DFT results

We ran r2SCAN with HSE06 band edges on interstitial H in BiO2 (C2/c) (in equilibrium with the phases into which the crystal would decompose) (remark: further charges may be stable) and found that its formation energy with the Fermi level at midgap is -0.19 eV.

We ran r2SCAN on monoclinic GaAg3Ba3 (C2/m, No. 12) and found that its density of electronic states at εF is 0.66 per eV per atom.

When monoclinic CeLa2Rb2S6 (C2/m, No. 12) is calculated with r2SCAN+rVV10, the formation enthalpy is -2.12 eV/atom.

When Cr3Pd12In (P4/mmm) is calculated with r2SCAN, the mean Bader effective charge QB of Cr is 1.03 e, the mean Bader effective charge QB of Pd is -0.33 e and the mean Bader effective charge QB of In is 0.84 e.

We ran r2SCAN+rVV10 shifted to the HSE06 gap on triclinic C22H18F4I2N2S2 (P-1, No. 2) and found that its index of refraction at 589 nm for light polarized 35° from the c-axis is 1.69, its principal refractive index at 589 nm (14° from b) is 1.98 and its index of refraction at 589 nm along a principal axis tilted 23° from a is 2.05.

We ran SG4 on orthorhombic AlHf2Si2 (Immm, No. 71) (-1.6% (010) biaxial strain) and found that its density of states within about 0.2 eV of the Fermi energy is 0.390 states/eV per atom, its strain energy is 7.438 meV atom⁻¹ and its average of the two in-plane principal stresses (tension taken as positive) is -4.482 GPa.

We ran r2SCAN with spin–orbit coupling on monoclinic PtCo3 (C2/m, No. 12) and found that its Pt orbital moment for magnetization along the b axis is 0.090 μ_B.

When the point defect In_Mg in cubic YLaMg4 (F-43m, No. 216) (sublattice concentration 1/32) is calculated with r2SCAN+SOC (remark: doubtful: it includes the strain energy of another functional's geometry), the substitutional energy is -1.00 eV.

We ran a dielectric-dependent hybrid with spin–orbit coupling on the Y0.5Bi0.5ScO3–KNb0.5Sb0.5O3 heterointerface, strained to K0.5Ag0.5NbO3 (001) and found that its valence band lineup (Y0.5Bi0.5ScO3 measured from KNb0.5Sb0.5O3) is 1.21 eV, its computed band gap Eg of Y0.5Bi0.5ScO3 is 4.19 eV and its computed band gap Eg of KNb0.5Sb0.5O3 is 4.63 eV.

When Ti6N5 (C2/m) is calculated with r2SCAN, the atomic volume is 10.3 Å^3/atom.

We ran r2SCAN+rVV10 on non-crystalline indium-sulfur (15 at.% In and 85 at.% S) (remark: a learned potential made the glass; this method failed its lab check; its conductivities tend to be low) and found that its thermal conductivity (Allen-Feldman, 100 K) is 0.151 W m⁻¹ K⁻¹, its thermal conductivity (Allen-Feldman, 150 K) is 0.165 W m⁻¹ K⁻¹, its thermal conductivity (Allen-Feldman, 200 K) is 0.171 W m⁻¹ K⁻¹, its thermal conductivity (Allen-Feldman, 250 K) is 0.175 W m⁻¹ K⁻¹, its thermal conductivity (Allen-Feldman, 400 K) is 0.179 W m⁻¹ K⁻¹ and its thermal conductivity (Allen-Feldman, 500 K) is 0.180 W m⁻¹ K⁻¹.

When a (011) slab of orthorhombic ZnV2N (Cmcm, No. 63) is calculated with PBEsol, the surface energy is 2.17 J m-2.

When tetragonal PdNi3Ti8 (P4/mmm, No. 123) is calculated with r2SCAN, the titanium 3d density of states at the Fermi energy per eV per titanium atom is 0.64, the nickel 3d density of states at the Fermi energy per eV per nickel atom is 0.42 and the palladium 4d density of states at the Fermi energy per eV per palladium atom is 0.27.

When tetragonal InZn3Ba4 (I4/mmm, No. 139) is calculated with r2SCAN, the In 5p PDOS per atom integrated over occupied states is 3.2 and the occupied In 5p band center relative to the Fermi level is -0.87 eV.

When the point defect C_N in monoclinic SrSi7N10 (Pc, No. 7) (site 2a: 0.63 0.13 0.3) is calculated with r2SCAN with HSE06 band edges, the N_unpaired (q = +3) is 0.00, the N_unpaired (q = +2) is 1, the N_unpaired (q = +1) is 0.00, the N_unpaired (q = 0) is 1 and the N_unpaired (q = -1) is 0.00.

When cubic ZnO2 is calculated with r2SCAN, the Zn-projected ⟨ωph⟩ is 178 cm^-1 and the O-projected ⟨ωph⟩ is 450 cm^-1.

We ran r2SCAN+rVV10 on Pnma TiB(001) on top of Fm-3m Pd(100) and found that its work of separation is 5.06 J m-2, its minimum interfacial distance is 2.13 angstrom and its V_CPD is -1.57 eV.

We ran r2SCAN with HSE06 band edges on the point defect Cr_Ga in monoclinic GaSr2GeN (P2_1/m, No. 11) (at the chemical potential limit most favorable to the defect) and found that its formation energy with the Fermi level at midgap is 1.95 eV.

We ran r2SCAN+rVV10 on orthorhombic Cu2Tl2GeTe4 (Fmm2, No. 42) and found that its real permittivity ε′ at 633 nm is 12 and its imaginary part of the dielectric constant at a wavelength of 633 nm is 13.

When rhombohedral Al3ZnLa4 (R-3m, No. 166) is calculated with r2SCAN, the shortest La–Zn bond length is 3.25 angstrom and the shortest La–Al bond length is 3.26 angstrom.

When ScPtSi2 (Cmcm) is calculated with r2SCAN, the B0 is 144 GPa.

When Sc4Ir7P6 (Im-3m) is calculated with r2SCAN (remark: metallic, and in good metals electrons carry most of the heat), the B/G ratio is 2.87, the longitudinal sound velocity is 5.17 km s⁻¹, the vt is 2.52 km s⁻¹, the mean sound velocity vm is 2.83 km s⁻¹, the ΘD is 343 K and the minimum lattice thermal conductivity κ_min is 0.94 W m⁻¹ K⁻¹.

When orthorhombic ZnCuY (Pnma, No. 62) is calculated with r2SCAN, the spectral width of the indefinite-permittivity range is 0.00 eV and the absorptive part ε2 of the interband dielectric function averaged from 800 to 2500 nm is 46.

Experiment gives Ga0.75Al0.25N (alloy, P63mc) a band gap of 3.95 eV (film, 106 nm, 300 K, spectroscopic ellipsometry). When monoclinic ordered Ga0.75Al0.25N (Pm, No. 6) is calculated with DD-RSH-CAM with spin-orbit coupling, the computed E_gap is 4.25 eV.

When C3H9F5OSiTe (P21/c) is calculated with r2SCAN+rVV10, the energy above hull (E_hull) is 339 meV atom⁻¹, the crystal binding energy relative to isolated atoms is 3.90 eV/atom, the mass density is 2.38 g/cm^3 and the formation enthalpy with spin-orbit coupling is -0.954 eV/atom.

We ran r2SCAN+rVV10 on orthorhombic BiCaLi (Pnma, No. 62) and found that its B/G ratio is 1.29, its longitudinal sound velocity is 3.60 km s⁻¹, its vt is 2.22 km s⁻¹, its mean sound velocity vm is 2.45 km s⁻¹, its ΘD is 247 K and its minimum lattice thermal conductivity κ_min is 0.51 W m⁻¹ K⁻¹.

We ran HSE06 on LiCoAlF6 (P42nm) and found that its magnitude of the largest Co magnetic moment within atomic spheres is 2.66 μ_B.

When K7O2Cl3 (I4/mmm) is calculated with r2SCAN+rVV10 shifted to the HSE06 gap, the computed blueshift of the absorption onset from the bandgap is 0.14 eV, the direct absorption onset at α = 10 μm⁻¹ is 6.22 eV, the direct optical absorption coefficient α at λ = 589 nm is 0.00 per μm and the ideal solar cell efficiency for a 0.5 μm thick absorber with direct absorption only is 13.5 %.

When C18H6Mn3O12 (P21/c) is calculated with r2SCAN+rVV10, the mean Bader effective charge QB of Mn is 1.60 e, the mean Bader effective charge QB of H is 0.09 e, the mean Bader effective charge QB of C is 0.56 e and the mean Bader effective charge QB of O is -1.29 e.

When triclinic W8Sb16O47Se (P1, No. 1) is calculated with r2SCANh, the atomic volume is 14.6 Å^3/atom.

When orthorhombic Pt2YLaGe4 (Immm, No. 71) is calculated with r2SCAN, the real permittivity ε′ at 633 nm is 5.4 and the imaginary part of the dielectric constant at a wavelength of 633 nm is 18.

We ran r2SCAN+rVV10 with HSE06 band edges on the Ta(111)/single-layer InSe junction (remark: the sheet didn't stay whole; this method failed a lab check: a barrier's change between two contacts, against spectra) and found that its n-type Schottky barrier height is 1.103 eV and its p-type Schottky barrier height is 1.309 eV.